We ran r2SCAN+rVV10 on KTlAl2Se4 (I422) and found that its heat of formation is -1.10 eV per atom.
When tetragonal C₃Nb₂Si₂ (#139) is calculated with r2SCAN, the elastic constant C33 is 411.7 GPa, the elastic constant C44 is 70.66 GPa, the ν_H is 0.299, the polycrystalline longitudinal sound velocity is 7.616 km/s, the S-wave velocity of the polycrystalline material is 4.079 km/s and the θ_D from the mean sound velocity is 603.4 K.
We ran r2SCAN on hexagonal AsKSr (#189) and found that its total magnetic moment per atom is 0.00 μB/atom.
When orthorhombic Ce₂Rb₂Te₅Zn (#63) is calculated with r2SCAN+rVV10, the largest local moment is 1.04 μB.
We ran PBE+D3(BJ) on the (010) face of monoclinic Mg₂O₃Zn (#12) (film thickness 9.1 Å) and found that its surface ionization energy is 5.30 eV.
When triclinic CrCs₂S₂ (#2) is calculated with r2SCAN, the density ρ is 3.91 g/cm^3, the decomposition energy (negative if stable) is 46 meV atom⁻¹ and the cohesive energy per atom is 3.26 eV per atom.
We ran HSE06@PBE on vacancy-ordered double perovskite cesium tellurium iodide (under biaxial strain of +1.6% in the (001) plane) and found that its calculated E_g (direct) is 2.191 eV.
When orthorhombic GePdSe (#29) is calculated with r2SCAN+rVV10, the density ρ is 7.72 g/cm^3, the decomposition energy (negative if stable) is -32 meV atom⁻¹ and the cohesive energy per atom is 4.19 eV per atom.
When TiWC (P3m1) is calculated with PBE, the N(E) within ~0.2 eV of E_F is 0.328 states/eV per atom and the ⟨v_F⟩ is 2.161 10⁵ m/s.
When (NH4)2Te (Fm-3m) is calculated with HSE06, the calculated band gap E_g is 3.69 eV.
We ran PET-OMAD-S (machine-learned potential) on trigonal ordered AlP₀.₅Sb₀.₅ (#156) and found that its average volume per atom is 24.5 Å³ per atom.
When tetragonal AgMo₃ (#123) is calculated with PBEsol, the heat of formation is 0.42 eV per atom.
We ran r2SCAN+U+rVV10 on tetragonal Cl₂Cs₃F₄Fe (#123) and found that its density ρ is 4.32 g/cm^3 and its decomposition energy (negative if stable) is 2 meV atom⁻¹.
We ran PBE on tetragonal Ga₃Nb (#139) (under biaxial strain of -0.75% in the (001) plane) and found that its average volume per atom is 16.0 Å³ per atom. When unstrained Ga3Nb (I4/mmm) is measured, the volume is 15.69 Å³/atom (diffraction).
We ran r2SCAN on hcp osmium (under biaxial strain of +0.8% in the (0001) plane) and found that its ρ_ab (phonon-limited, 300 K) is 9.417 micro-ohm cm, its phonon-limited electrical resistivity ρ_c at room temperature is 5.811 micro-ohm cm, its electron-phonon coupling constant λ is 0.452 and its electronic MFP λ_e (T = 300 K) is 7.891 nm. When unstrained Os (P63/mmc) is measured, the resistivity is 9.09 μΩ cm (273 K, electrical conductivity) and the electron–phonon coupling constant is 0.39 (by McMillan's formula). When unstrained Os (hcp, P63/mmc) is measured, the resistivity is 9.1 μΩ cm (polycrystal, 295 K).
We ran r2SCAN+rVV10 on orthorhombic Li₄Si₃Zn₅ (#38) and found that its heat of formation is -0.12 eV per atom.
We ran HSE06 on SnS2O6F2 (P21/c) and found that its calculated band gap E_g is 5.62 eV.
We ran r2SCAN+U on tetragonal FeNa₂NiO₄ (#82) and found that its density ρ is 3.56 g/cm^3 and its decomposition energy (negative if stable) is 92 meV atom⁻¹.
When hexagonal BBeCaIr₃ (#187) is calculated with PBEsol, the logarithmically averaged phonon energy ħω_log is 13.8 meV, the clean-limit London penetration depth is 46 nm, the intrinsic coherence length ξ_0 is 2358 nm and the λ⟨ω²⟩ is 240 meV².
We ran PBE on rocksalt quicklime (#225) (-1.6% [111] uniaxial strain) and found that its calculated E_g (direct) is 4.038 eV. In experiments on unstrained CaO (NaCl type, Fm-3m), the smallest direct gap is 6.88 eV (single crystal, 2 K, direct gap at X point).
We ran GW (G0W0@PBE) on zincblende zinc telluride (pressurized to 0.5 GPa) and found that its calculated E_g (direct) is 2.325 eV. As measured, ZnTe (F-43m) at ambient pressure has a band gap of 2.2 eV (approximate).
We ran r2SCAN on rhombohedral Rh₂Te₃ (#148) and found that its heat of formation is -0.43 eV per atom.
We ran GLLB-SC on rhombohedral BaTiO3 (R3m) (-1.6% uniaxial strain along [0001]) and found that its calculated band gap E_g is 4.26 eV. Experimentally, unstrained BaTiO3 (perovskite) has a band gap of 3.4 eV (thermal gap (electron-hole ionisation enthalpy), extrapolated to 0 K).
When InAuPdCu (P3m1) is calculated with SevenNet-0 (machine-learned potential) (remark: doubtful: the cell is unstable against strain in DFT), the elastic constant C11 is 96.46 GPa, the elastic constant C12 is 99.26 GPa, the elastic constant C13 is 101.1 GPa, the elastic constant C33 is 168.2 GPa and the elastic constant C44 is 41.85 GPa.
When monoclinic ordered Mg₀.₂₅Cd₀.₇₅Te (#8) is calculated with PBEsol, the B_0 is 40 GPa.
When hexagonal AuNaTe (#194) is calculated with HSE06 with spin-orbit coupling, the spin–orbit lowering of the HSE06 gap E_g is 0.00 eV.
We ran r2SCAN+rVV10 on orthorhombic NiSeSi (#29) and found that its density ρ is 6.02 g/cm^3, its decomposition energy (negative if stable) is 174 meV atom⁻¹ and its cohesive energy per atom is 4.49 eV per atom.
When monoclinic SrFe₂O₄·H₂O (#8) is calculated with r2SCAN+rVV10, the heat of formation is -1.82 eV per atom.
When LiHg2ScO4 (C2/m) is calculated with r2SCAN, the large-polaron mass m_pol (electrons) is 0.668 m0, the Fröhlich polaron coupling constant α_e of conduction-band electrons is 1.57, the large electron polaron binding energy is 93.3 meV, the average LO phonon energy is 60 meV, the high-frequency relative permittivity used in polaron modelling is 5.04 and the static relative permittivity ε_s entering the polaron model is 13.2.
When CuBe4Al (R-3m) is calculated with r2SCAN, the heat of formation is -0.09 eV per atom.
We ran VASP (PBEsol) on Si with 47% Ge, doped with 10^20.18 cm⁻³ Ga, grown at 900 °C and found that its decimal logarithm of the hole number density per cubic centimetre is 20.18, its acceptor depth is 0.0229 eV, its log10 of the solubility limit in cm⁻³ is 20.65 and its supersaturation of the dopant is -0.241 eV.
When rock-salt YSe (Fm-3m) is calculated with r2SCAN, the lowest principal plasma energy is 6.46 eV and the total solar absorptance of a smooth, flat surface is 28 %.